DFT results

## Mg2TiO4 (space group #5)
r2SCAN results
energy above the convex hull: 10 meV/atom
atomisation energy per atom: 5.94 eV per atom
ρ_calc: 3.55 g/cm3
measured: Mg2TiO4 (Fd-3m): density 3.52 g/cm³ (single crystal, synthetic octahedral crystals, specific gravity)

## ordered Cd0.75Zn0.25Te (space group #121), V_Cd, Wyck. 2a, frac. coords. 0 0 0
r2SCAN+rVV10 with HSE06 band edges results
zero-phonon line (ZPL) for electron capture at q = +2: 1.29 eV
d_FC (electron capture, initial charge state +2): 1.44 eV

## BiRhSe (space group #198), H_i
r2SCAN with HSE06 band edges results
ε(0/+) − E_v: 0.68 eV
donor ionization energy (0/+): 0.02 eV

## ZrReSi2 (space group #55)
r2SCAN results
Bader partial charge averaged over Zr sites: 1.57 e
Bader partial charge averaged over Re sites: -0.85 e
Bader partial charge averaged over Si sites: -0.36 e

## Sc4AuGaC2 (space group P-6m2)
r2SCAN results
heat of formation: -0.67 eV per atom

## CuAu-ordered CuInS2 (space group P-4m2), +3% biaxial strain in the (110) plane, other dimensions held
LDA results
lowest optical phonon frequency at Γ (imaginary shown as negative): 68.86 cm⁻¹

## Zr3PS3 (space group I4132)
r2SCAN results
energy above the convex hull: 0.0 meV/atom
atomisation energy per atom: 5.97 eV per atom
ρ_calc: 4.70 g/cm3

## ordered Mg0.8Hg0.2O (space group #87)
r2SCAN results
heat of formation: -2.36 eV per atom

## Ba2NF(10-14) (R-3m) grown on Xe(100) (Fm-3m)
r2SCAN+rVV10 results
work per unit area to separate the interface into two free surfaces: 0.145 J m-2
minimum atom–atom distance between film and substrate: 3.67 Å
interface dipole: 0.0303 eV

## Rb2PdF6 (space group #225)
r2SCAN results
B/G: 2.09
longitudinal wave speed c_L: 2.80 km/s
S-wave velocity V_S: 1.52 km/s
v_m: 1.69 km/s
Debye temperature (Θ_D): 195 K
κ_min: 0.49 W m-1 K-1

## BiOI/HfS2 heterobilayer
HSE06 with r2SCAN's spin-orbit shift results
calculated energy gap of the bottom layer: 2.007 eV
calculated energy gap of the top layer: 2.015 eV

## Ag2GeS3 (space group Imm2)
r2SCAN results
shear modulus: 11.6 GPa
Young's modulus E: 32.7 GPa
Poisson's ratio: 0.41
ρ_calc: 4.78 g/cm3
B: 56.4 GPa
universal anisotropy: 4.0
measured: Ag2GeS3 (orthorhombic, Cmc21): density 4.828 g/cm³ (calculated from lattice parameters, X-ray)

## C4H12Sb10S8 (space group #2), at 2 GPa
HSE06+D3 results
remark: doubtful: the cell isn't fully relaxed
average volume per atom: 18.5 Å³ per atom

## Na3Li2AtO6 (space group #12)
r2SCAN results
electron effective mass m_n* (density of states): 0.67 m0
effective density of states in the conduction band at room temperature: 1.4e+19 per cm³
energy distance from the lowest conduction band to the next: 4.76 eV
valence-band hole effective mass: 4.9 m0
hole density-of-states effective mass: 12 m0
effective density of states at the valence band edge at room temperature: 1e+21 per cm³

## stannite-type Cu2CdSnSe4, -2.4% (100) biaxial strain
LAK results
calculated direct band gap: 0.203 eV
measured: unstrained Cu2CdSnSe4 (I-42m): band gap 0.89 eV

## LiPd(10-10) (P-6m2) grown on KMgH3(100) (Pm-3m), coincidence cell 4
r2SCAN+rVV10 results
minimum atom–atom distance between film and substrate: 1.75 Å

## Ca5Pt2Sn5 (space group #12)
r2SCAN results
Bader partial charge averaged over Ca sites: 1.36 e
Bader partial charge averaged over Pt sites: -1.54 e
Bader partial charge averaged over Sn sites: -0.74 e

## La5Mg2Mn3O15 (space group #2)
r2SCAN+U results
net magnetization: 0.00 Bohr magnetons per atom

## Rb3Pr3P4S16 (space group #2), V_S, Wyckoff site 2i, x = 0.27, y = 0.08, z = 0.7
DD-RSH-CAM results
remark: further charges may be stable; 4f levels left out
ε(+/2+) − E_v: 0.91 eV
E_c − ε(+/2+): 3.24 eV
ε(0/+) − E_v: 1.42 eV
donor ionization energy (0/+): 2.73 eV

## Mg4NiGa3 (space group #25)
r2SCAN results
CIELAB lightness: 84
CIE a*: 3
CIELAB yellow-blue coordinate b*: -3
chroma (C*_ab): 4

## BeS (space group P-3m1), -1% biaxial strain in the (0001) plane
HSE06+D3 results
lattice strain perpendicular to the (0001) planes: 0.206 %

## pyrochlore Y2Hf2O7 (space group #227), mobile electrons
HSE06 with spin–orbit coupling results
maximum power factor per unit relaxation time (PF/τ) at room temperature: 3.2 ×10¹⁰ W/(m K² s)
maximum power factor per unit relaxation time (PF/τ) at 600 K: 8.5 ×10¹⁰ W/(m K² s)
maximum power factor per unit relaxation time (PF/τ) at 900 K: 14 ×10¹⁰ W/(m K² s)

## Ca2HfO4 (space group Pbam)
r2SCAN results
average linear thermal expansion coefficient at room temperature: 9.8 ppm/K
linear thermal expansivity α averaged over the range 300–1000 K: 11.1 ppm/K
direction-averaged linear thermal expansivity at room temperature from a full quasi-harmonic calculation: 10.2 ppm/K
average Gruneisen parameter at room temperature: 1.52
thermal pressure slope α_V·K_T at room temperature: 3.8 MPa/K
relative volume increase due to zero-point motion: 0.76 % of volume

## CsSbH2Cl8 (space group #2), W_Sb, chemical potentials set by the host's decomposition products
r2SCAN+rVV10 with HSE06 band edges results
remark: further charges may be stable
formation energy (charge +1, Fermi level at VBM): -1.69 eV
formation energy (charge 0, Fermi level at VBM): 0.12 eV